With r2SCAN with spin–orbit coupling, we obtain for mobile holes (h⁺) in CaAgScF$_{6}$ (space group P4$_{2}$nm) (remark: The holes are so heavy that they may hop rather than move in bands, which the calculation assumes) a maximum S²σ/τ at room temperature of 16 ×10¹⁰ W/(m K² s), a maximum S²σ/τ at 600 K of 12 ×10¹⁰ W/(m K² s) and a maximum S²σ/τ at 900 K of 9.2 ×10¹⁰ W/(m K² s).
Calculations on a neutral missing strontium atom (V$_\text{Sr}$) in SrCa$_{2}$PbTe$_{4}$ (space group P2/m) (calculated in a cell of 32 atoms) with DFT (LDA) yield a calculated widest band gap in the vicinity of the Fermi level of 1.906 eV and a calculated occupied-unoccupied gap of 0.000 eV.
With r2SCAN with HSE06 band edges, we obtain for crystalline NbAlN$_{2}$/zirconia, interfacial oxygen 7 nm⁻² (remark: a learned potential made the glass; doubtful) a barrier height Φ$_{Bp}$ of 3.252 eV.
With DFT-r2SCAN, we obtain for β-Mn2V2O7 (space group C2/m) (-2.4% biaxial strain in the (001) plane, other dimensions held) a maximum spin magnetic moment on a single atom of 4.041 μB, an elastic strain energy of 11.13 meV/atom and a mean in-plane stress (negative in compression) of -6.381 GPa. In experiments on unstrained Mn2V2O7 (alpha, triclinic, P-1), the ordered moment is 5.19 μB (single crystal, for Mn, 4 K, single-crystal neutron diffraction refinement).
Calculations on Cu$_{3}$CrSe$_{4}$ (space group P$\bar{4}$3m) (T/K = 300) with DFT-r2SCAN yield a phonon frequency at which cumulative κ$_{lat}$ reaches 50% of the total of 29 cm-1 and a phonon frequency at which cumulative κ$_{lat}$ reaches 90% of the total of 62 cm-1.
Calculations on C21H21OP (space group R3) with r2SCAN+rVV10 yield a formation energy per atom of -0.10 eV atom⁻¹.
Calculations on Sc$_{2}$MoAl$_{2}$Ga (space group C2/m) with AM05 yield a calculated band gap of 0.00 eV.
Calculations on Cu2As2O7 (space group C2/c) with r2SCAN and HSE06 yield an electronic part of the relative permittivity (ε$_{el}$) of 3.37, an ionic part of the relative permittivity of 4.38, a refractive index of 1.84, a birefringence of 0.145, a reflectivity below the band gap of 0.087 and an electronic polarizability α$_{e}$ of 14.6 Å³ per formula unit.
With r2SCAN+rVV10, we obtain for GST124(0001) on an iridium trifluoride (01$\bar{1}$2) substrate a work of separation W$_{sep}$ of 1.05 J m-2, a shortest nearest-neighbor distance across the interface of 2.55 angstrom and an interface dipole of -2.66 eV.
Calculations on a neutral missing zirconium atom (V$_\text{Zr}$) (6-fold site) in Hf$_{2}$Zr$_{3}$N$_{4}$ (space group P$\bar{3}$m1) (calculated in a cell of 36 atoms) with DFT-PBEsol yield a DOS within ~0.4 eV of E$_{F}$ of 0.389 states/eV per atom.
Calculations on MgMnAu$_{2}$ (space group P4/mmm) with DFT-r2SCAN yield an ε$_{2}$^inter(0.5 eV) of 85, an ε$_{2}$^inter(0.75 eV) of 65, an ε$_{2}$^inter(1 eV) of 31, an ε$_{2}$^inter(1.25 eV) of 18, an ε$_{2}$^inter(1.5 eV) of 13 and an ε$_{2}$^inter(2 eV) of 19.
Calculations on Pb$_{4}$GeS$_{3}$Se$_{2}$ (space group I4mm) with DFT-HSE06 yield a calculated band gap of 0.98 eV.